Ir-193 Moessbauer spectrometry of Ir₇Si (Fm3̄m) was studied in r2SCAN, where its site-averaged isomer shift δIS (rel. to Ir metal) equals -0.11 mm/s.

ordered Cd₀.₂Mg₀.₈S₀.₈Se₀.₂ (I4̄m2) (-4.5% biaxial strain in the (110) plane, other dimensions held) was studied in PET-OMat-S (machine-learned potential), where its strain energy Es equals 37.47 meV per atom and its average in-plane stress (σxx + σyy)/2 (tensile > 0) equals -5.994 GPa.

C₄H₁₂Cl₃CuN₂ (C2/c) was studied in r2SCAN+rVV10, where its Cu quadrupolar coupling constant CQ (absolute value) equals 68.4 MHz and its highest NQR transition frequency for Cu equals 34.3 MHz.

the (110) sulvanite copper niobium selenide surface (P4̄3m) (terminated by a half layer of Cu₂Se₂, with CuNbSe₂ beneath, from the bulk band edges) was studied in HSE06, where its surface electron affinity χ equals 3.09 eV.

Ti₂FeIn (P4/mmm) was studied in r2SCAN, where its Im ε_inter at ħω = 0.5 eV equals 39, its Im ε_inter at ħω = 0.75 eV equals 33, its Im ε_inter at ħω = 1 eV equals 30, its Im ε_inter at ħω = 1.25 eV equals 27, its Im ε_inter at ħω = 1.5 eV equals 25 and its Im ε_inter at ħω = 2 eV equals 21.

Ag₆InGa₂ (P1̄) was studied in r2SCAN, where its EFG tensor eigenvalue Vzz for In equals 13.7 ×10²¹ V/m², its (Vxx − Vyy)/Vzz at the In site equals 0.29, its In quadrupolar coupling constant CQ (absolute value) equals 257 MHz, its highest NQR transition frequency for In equals 42.5 MHz, its EFG tensor eigenvalue Vzz for Ga equals 4.61 ×10²¹ V/m² and its (Vxx − Vyy)/Vzz at the Ga site equals 0.85.

Fe₄CuZn₅ (P4/mmm) was studied in r2SCAN, where its volume scaling exponent of the magnetic moment equals 0.70 and its inverse volume compressibility equals 134 GPa.

CsRbHfSe₃ (C2/c) was studied in r2SCAN+rVV10, where its EFG tensor eigenvalue Vzz for Cs equals -5.62 ×10²¹ V/m², its (Vxx − Vyy)/Vzz at the Cs site equals 0.29, its Cs quadrupolar coupling constant CQ (absolute value) equals 0.466 MHz, its highest NQR transition frequency for Cs equals 0.099 MHz, its EFG tensor eigenvalue Vzz for Rb equals -3.40 ×10²¹ V/m² and its (Vxx − Vyy)/Vzz at the Rb site equals 0.94.

Within r2SCAN, NbMn₂B₄ (Immm) is found to have a stiffness matrix element C11 of 589 GPa, a stiffness matrix element C12 of 143 GPa, a stiffness matrix element C13 of 91.6 GPa, a stiffness matrix element C22 of 449 GPa, a stiffness matrix element C23 of 115 GPa and a stiffness matrix element C33 of 560 GPa.

Within vdW-DF2, ordered Ge₀.₆₂₅Si₀.₃₇₅ (Pm) (+1.2% biaxial strain in the (001) plane) is found to have a calculated Eg^dir of 0.215 eV.

Within r2SCAN with HSE06 band edges, substitutional Mn on the Hf site (Mn_Hf) in Li₂HfO₃ (lithium hafnate) (C2/c) (remark: further charges may be stable) is found to have a (+/0) thermodynamic transition level above the valence band edge of 0.68 eV, a (+/0) thermodynamic transition level below the conduction band edge of 5.33 eV, a (−/2−) thermodynamic transition level above the valence band edge of 3.96 eV and a (−/2−) thermodynamic transition level below the conduction band edge of 2.06 eV.

Within PBEsol, Ta₃CoPd₂Ge₃ (Amm2) is found to have a formation energy from the elements of -0.40 eV atom⁻¹.

Within MACE-MPA-0 (machine-learned potential), Sr₂PtNiO₆ (R3̄) is found to have an atomic volume of 12.8 Å3/atom.

PbFeO(BO3) (Pnma) was studied in HSE06, where its elastic stiffness c33 equals 106 GPa, its elastic stiffness c44 equals 66.3 GPa and its elastic stiffness c66 equals 49.5 GPa.

Pu(BH4)2 (R-3m) was studied in r2SCAN, where its phonon band center equals 1051 cm⁻¹, its Debye temperature from the mean phonon frequency equals 2016 K, its width of the largest phonon bandgap equals 1019 cm⁻¹, its ZPVE equals 195.4 meV per atom and its specific heat capacity at constant volume cV (T = 298 K) equals 0.412 J/(g K).

Lu₂MgS₄ thiospinel (at 300 K) was studied in r2SCAN, where its median mean free path Λ of thermal energy carriers equals 120 nm, its median vg of heat-carrying phonons equals 2.4 km/s and its median τ of heat-carrying phonons equals 64 ps.

Within r2SCAN, MnGaGe (P4/nmm) is found to have a C_abs/V of a small sphere in water (400–700 nm) of 12 μm²/μm³ and a C_abs/V of a small sphere in water (700–1350 nm) of 4.6 μm²/μm³.

The (11-21) surface of Mg3Pt3Au2B (P-62m) was studied in r2SCAN, where its surface energy σ equals 1.16 J/m².

Y₂FeSi₂ (Immm) was studied in r2SCAN + SOC, where its magnetocrystalline anisotropy coefficient equals 0.13 MJ/m³ and its magnetic anisotropy energy (MAE) equals 0.080 meV per magnetic atom.

TaV2C (Cmcm) was studied in r2SCAN, where its stiffness matrix element C11 equals 506 GPa, its stiffness matrix element C12 equals 169 GPa, its stiffness matrix element C13 equals 162 GPa, its stiffness matrix element C22 equals 423 GPa, its stiffness matrix element C23 equals 190 GPa and its stiffness matrix element C33 equals 465 GPa.

Y₂FeSn₂ (C2/m) was studied in r2SCAN, where its Fe-projected spin moment magnitude from a calculation with spin-orbit coupling equals 2.75 μB.

Within SevenNet-0 (machine-learned potential), V₅Pt (Cmmm) is found to have a lowest Γ-point phonon frequency excluding acoustic modes (imaginary reported as negative) of 67.75 cm⁻¹.

Within DD-RSH-CAM, interstitial H (Hᵢ) in scheelite-type CaZnF₄ is found to have a (+/−) thermodynamic transition level above the valence band edge of 8.62 eV and a (+/−) thermodynamic transition level below the conduction band edge of 3.25 eV.

Within r2SCAN, Ta₃Cu on a-ZrO₂ (remark: a learned potential made the glass; this method failed a lab check: effective work function on HfO₂) is found to have a gate electrode EWF of 4.03 eV.

Within r2SCAN, the (133) Y₂Ir₅B₄ surface (Fmmm) is found to have a vacuum work function of 4.31 eV.

Within PET-OMat-S (machine-learned potential), NbW₂RuC₄ (Cmm2) is found to have a bulk modulus of 332 GPa.

Within HSE06, an O vacancy (V_O) in Pr₅Si₂O₈(SeO₃)₃F (P1̄) (site 2i at 0.35 0.69 0.32) (remark: further charges may be stable; 4f levels left out) is found to have a (2+/0) thermodynamic transition level above the valence band edge of 3.51 eV and a (2+/0) thermodynamic transition level below the conduction band edge of 2.07 eV.

TbAsSe (Pnma) was studied in r2SCAN, where its root-mean-square displacement of selenium atoms along a at 298 K equals 0.083 Å, its Se rms displacement from equilibrium along b, ⟨u_b²⟩^(1/2), at 298 K equals 0.072 Å and its √⟨u_c²⟩ of Se at 298 K equals 0.073 Å.

The (001) surface of CaW2O6 (Pmn21) (ending in 2 O over O) was studied in r2SCAN, where its vacuum work function equals 3.94 eV.

Substitutional Hf on the Ta site (Hf_Ta) in TiTa₂ (I4/mmm) (1 in 18) was studied in r2SCAN+SOC (remark: doubtful: it includes the strain energy of another functional's geometry), where its substitution energy equals 0.20 eV.

Within revPBE, 3C-silicon carbide is found to have an isotropic shear modulus of 184 GPa, an isotropic Young's modulus of 425 GPa, a Poisson's ratio (polycrystalline average) of 0.158, an elastic stiffness c11 of 376 GPa, an elastic stiffness c12 of 123 GPa and an elastic stiffness c13 of 123 GPa. In experiments on it, the shear modulus is 191 GPa (β), the Young's modulus is 400 GPa (β, ceramic), the Poisson's ratio is 0.16 (beta, ceramic, sintered, about 93% dense), the C11 is 390 GPa (cubic) and the C12 is 142 GPa (zinc blende (3C, beta), quoted earlier experiment).

Within r2SCAN, NaReF₈ (P4/nmm) is found to have a formation energy from the elements of -2.38 eV atom⁻¹.